{"compound": "wolframite-type MnMoO4(001) surface", "system": "O termination above O", "method": "r2SCAN+U", "specific surface energy [J m⁻²]": 0.85}
{"compound": "Ag2SiTe3", "space_group": "Cc", "method": "r2SCAN with spin–orbit coupling", "remark": "The undoped crystal's own electrons and holes change the coefficient by 10 μV/K or more up to 10¹⁸ per cm³ at 600 K and up to 10¹⁹ at 900 K, and the second set's often at heavier doping and lower temperature too. Those values hang on the gap, and on giving electrons and holes the same relaxation time. r2SCAN usually makes a gap too narrow. HSE06 gives these bands a gap of 0.94 eV", "undoped Seebeck coefficient along the best-conducting direction at room temperature [uV/K]": -346, "undoped Seebeck coefficient along the best-conducting direction at 600 K [uV/K]": -193, "undoped Seebeck coefficient along the best-conducting direction at 900 K [uV/K]": -107, "undoped Seebeck coefficient along the second-best conducting direction at room temperature [uV/K]": -678, "undoped Seebeck coefficient along the second-best conducting direction at 600 K [uV/K]": -378, "undoped Seebeck coefficient along the second-best conducting direction at 900 K [uV/K]": -209}
{"compound": "Ag3MnF7", "space_group": "Cm", "method": "r2SCAN+U", "total magnetic moment per atom [μ_B/atom]": 0.00}
{"compound": "cubic HfO2", "expt.": "HfO2 (P21/c): shear modulus = 109.2 GPa (powder, sonic resonance at room temperature); HfO2 (monoclinic, P21/c): Young's modulus = 246 GPa (ceramic, 298 K)", "method": "rVV10+U", "Hill-averaged shear modulus GH [GPa]": 108.9, "VRH-averaged elastic modulus E [GPa]": 284.7, "C11 [GPa]": 541.8, "C12 [GPa]": 98.52, "C44 [GPa]": 64.73}
{"compound": "La4Cu3MoO12", "space_group": "P21/m", "method": "r2SCAN", "θCW [K]": -235}
{"compound": "Y2Ir2In", "space_group": "Immm", "system": "+1.5% biaxial strain in the (100) plane", "method": "SCAN", "electronic density of states near the Fermi level (within about 0.2 eV) [states/eV per atom]": 0.651}
{"compound": "YBiCoS5", "space_group": "P1", "method": "r2SCAN+rVV10", "V/N [A^3/atom]": 21.9}
{"compound": "LaOBr on HfSe2", "method": "HSE06 with r2SCAN's spin-orbit shift", "calculated energy gap of HfSe2 [eV]": 1.13, "calculated energy gap of LaOBr [eV]": 5.54}
{"compound": "Ba3SrRu2O9", "space_group": "P-3m1", "method": "r2SCAN", "E_form [eV per atom]": -2.31}
{"compound": "Cs2IrI2Br4", "space_group": "I4/mmm", "method": "r2SCAN+rVV10", "density of states at the Fermi energy [per eV per atom]": 0.57}
{"compound": "Na2LiTlF6", "space_group": "P21/c", "method": "r2SCAN", "E above hull [meV per atom]": 28, "cohesive energy of the solid [eV per atom]": 3.74, "crystallographic density Dx [g cm⁻³]": 4.93, "E_form (SOC) [eV per atom]": -2.619}
{"compound": "Hf2TaAu", "space_group": "P4/mmm", "method": "r2SCAN", "density of states at the Fermi energy [per eV per atom]": 0.81}
{"compound": "EuNi6S8", "space_group": "R-3", "method": "r2SCAN", "elastic stiffness constant C11 [GPa]": 92.8, "elastic stiffness constant C12 [GPa]": 42.3, "elastic stiffness constant C13 [GPa]": 42.5, "elastic stiffness constant C33 [GPa]": 146, "elastic stiffness constant C44 [GPa]": 27.7, "elastic stiffness constant C14 [GPa]": 7.0}
{"compound": "CoSnF6", "space_group": "R-3", "method": "HSE06", "frequency of the lowest Γ-point optical mode (negative values denote imaginary frequencies) [cm-1]": 86.41}
{"compound": "ordered Mg0.2Zn0.8Se", "space_group": "P3m1", "method": "r2SCAN", "lattice thermal conductivity along the a axis at room temperature from the Boltzmann transport equation with r2SCAN [W/mK]": 13.62, "lattice thermal conductivity along the b axis at room temperature (BTE, r2SCAN) [W/mK]": 13.62, "κph ∥ c (300 K, BTE, r2SCAN) [W/mK]": 8.79, "phonon mean-free-path at a normalised accumulated thermal conductivity of 0.5 at room temperature (Peierls–Boltzmann equation, r²SCAN) [nm]": 82.0, "isotopically pure average lattice thermal conductivity at room temperature (r2SCAN, BTE) [W/mK]": 12.75, "τ_4ph⁻¹/τ_tot⁻¹ for heat-carrying modes (r2SCAN-BTE, T = 300 K) [%]": 15.0}
{"compound": "La2Rh4ZnAs3", "space_group": "P-4m2", "method": "r2SCAN", "⟨ε2^inter⟩ (800–2500 nm)": 29}
{"compound": "AlVO4", "space_group": "P2/c", "method": "r2SCAN", "frequency of the lowest Γ-point optical mode (negative values denote imaginary frequencies) [cm-1]": 127.2, "relative permittivity εr (electronic contribution, averaged over directions)": 6.269, "mean long-wavelength refractive index": 2.504}
{"compound": "Bi3CrSe6", "space_group": "P21/m", "method": "HSE06", "calculated electronic band gap [eV]": 0.78}
{"compound": "BaHfS3", "space_group": "C2/m", "method": "HSEsol", "calculated smallest direct gap [eV]": 1.169}
{"compound": "Sr2AgBiO6", "space_group": "P21/c", "method": "r2SCAN", "modulus of hydrostatic compression [GPa]": 75.2}
{"compound": "SrS", "space_group": "Pm-3m", "system": "(211) surface, ending in SrS over SrS, from the bulk band edges", "method": "r2SCAN", "valence band maximum below the vacuum level [eV]": 4.16}
{"compound": "Mg2Pd6Cu", "space_group": "P42/mnm", "method": "r2SCAN", "intensity reflection coefficient at 450 nm [%]": 55, "intensity reflection coefficient at 550 nm [%]": 57, "intensity reflection coefficient at 633 nm [%]": 59, "intensity reflection coefficient at 650 nm [%]": 60}
{"compound": "Ti8Nb3SbO26", "space_group": "P2/m", "method": "r2SCAN", "crystallographic density Dx [g cm⁻³]": 4.12, "ΔE vs. competing phases [meV per atom]": 30, "cohesive energy of the solid [eV per atom]": 6.51}
{"compound": "Ta3MoAs4P4", "space_group": "Cm", "system": "Pb substituting for Ta (next to 5 As, 3 P and 3 Ta), 1 in 9", "method": "PBEsol", "substitution energy E_sub [eV]": 4.58}